{"formula": "orthorhombic La3YGe2C", "sg": "Immm", "xc": "r2SCAN", "states at the Fermi level [per eV per atom]": 0.16}
{"formula": "monoclinic C10H13Cl3N4Ni", "sg": "Cc", "xc": "r2SCAN+rVV10", "hole mass (along b) [m_e]": 2.0, "hole mass (along a) [m_e]": 3.9}
{"formula": "orthorhombic Pt2MnSi", "sg": "Cmcm", "xc": "r2SCAN", "site moments (Pt) [μB]": 0.09, "site moments (Mn) [μB]": 4.09, "site moments (Si) [μB]": -0.04}
{"formula": "rhombohedral Li2AgScI6", "sg": "R3", "xc": "r2SCAN+rVV10", "distance to the next valence band [eV]": 0.00}
{"formula": "orthorhombic YAg", "sg": "Cmcm", "xc": "r2SCAN", "volume [Å³ per atom]": 24.6, "measured": "YAg (Pm-3m): volume = 23.52 Å³/atom (diffraction)"}
{"formula": "triclinic C6H20N6O8Pt", "sg": "P-1", "xc": "r2SCAN+rVV10", "cohesive energy with spin-orbit coupling [eV/atom]": 3.99}
{"formula": "4H-CdBr2", "xc": "r2SCAN+rVV10", "bulk modulus [GPa]": 21}
{"formula": "trigonal ordered Cd0.625Hg0.375S", "sg": "P3m1", "xc": "PBEsol", "lowest optical phonon at the zone centre (negative if imaginary) [cm⁻¹]": 16.24}
{"formula": "Sr6Pb12(OH)4S15Br2", "sg": "C2/m", "xc": "HSE06", "band gap of a free layer in HSE06 [eV]": 1.44}
{"formula": "L12 FePd3", "sg": "Pm-3m", "case": "no spin", "xc": "vdW-DF-cx", "volume [Å³ per atom]": 13.6}
{"formula": "tetragonal Si5C4", "sg": "I4_1/amd", "case": "no spin", "xc": "r2SCAN", "formation energy [eV per atom]": -0.12}
{"formula": "MgNi2Ge", "sg": "P63/mmc", "xc": "r2SCAN", "shear modulus [GPa]": 64.6, "Young's modulus [GPa]": 161, "Poisson ratio": 0.25, "density [g/cm³]": 6.48, "hydrostatic bulk modulus [GPa]": 98.7, "universal anisotropy index": 0.31}
{"formula": "amorphous In2O3", "case": "interstitial Cl, mean over sites", "xc": "HSE06", "remark": "this method failed its lab check; a learned potential made the glass", "transition level above valence band (+1/0) [eV]": 1.77, "transition level below conduction band (+1/0) [eV]": 0.33, "transition level above valence band (0/-1) [eV]": 1.07, "transition level below conduction band (0/-1) [eV]": 1.03, "transition level above valence band (+1/-1) [eV]": 1.42, "transition level below conduction band (+1/-1) [eV]": 0.68}
{"formula": "tetragonal CaScTaPt2", "sg": "I-4m2", "xc": "PBEsol", "resistivity times mean free path, ρλ (in the basal plane) [10⁻¹⁶ Ω m²]": 22.59, "resistivity times mean free path, ρλ (along c) [10⁻¹⁶ Ω m²]": 21.54, "Poisson's ratio (Hill average)": 0.353, "longitudinal speed of sound in a polycrystal [km/s]": 4.155, "transverse speed of sound in a polycrystal [km/s]": 1.980, "elastic Debye temperature [K]": 239.8}
{"formula": "CsTbS2", "sg": "P63/mmc", "xc": "r2SCAN", "electrons' distance to the next band at their edge [eV]": 0.58, "holes' least distance to the next band, among the states near their edge [eV]": 0.00, "hole mass in the lightest direction [mₑ]": 0.95, "hole mass in the heaviest direction [mₑ]": 6.72, "distance from the holes' edge to the other spin's [eV]": 0.00, "holes' distance to the next band at their edge [eV]": 0.00}
{"formula": "TlFeSbF6", "sg": "P1", "xc": "r2SCAN+U", "theoretical band gap [eV]": 3.20}
{"formula": "triclinic Ti3O5", "sg": "P1", "xc": "r2SCAN+U", "formation energy [eV per atom]": -3.22, "measured": "Ti3O5 (monoclinic, C2/m): formation enthalpy = -2456 kJ/mol (298 K)"}
{"formula": "monoclinic FeVO2(OH)2", "sg": "P2_1/m", "xc": "r2SCAN+U", "net magnetic moment [μB per atom]": 0.00}
{"formula": "YCu5Ga2", "sg": "Immm", "xc": "r2SCAN", "width of hyperbolic range [eV]": 0.00, "mean interband ε2 from 800 to 2500 nm": 46}
{"formula": "Cd4AtCl7", "sg": "P1", "xc": "r2SCAN", "remark": "doubtful: the cell and its end members may not have kept one structure", "energy of mixing from CdAt2 and CdCl2 in the I-42d structure [meV/atom]": 6.421}
{"formula": "cubic Sr3Cr2Ge3O12", "sg": "Ia-3d", "xc": "r2SCAN+U", "theoretical band gap [eV]": 3.33}
{"formula": "MnCoIrSi", "sg": "F-43m", "xc": "r2SCAN", "mean phonon frequency (Mn) [cm-1]": 260, "mean phonon frequency (Co) [cm-1]": 202, "mean phonon frequency (Ir) [cm-1]": 132, "mean phonon frequency (Si) [cm-1]": 290}
{"formula": "orthorhombic HfTi2In", "sg": "Pmmm", "xc": "PET-MAD-S 1.6 (machine-learned potential)", "volume [Å³ per atom]": 19.5}
{"formula": "monoclinic Ba4Rh2Ag5", "sg": "P2/m", "xc": "r2SCAN", "mean Bader charge (Ba) [e]": 1.18, "mean Bader charge (Rh) [e]": -0.92, "mean Bader charge (Ag) [e]": -0.58}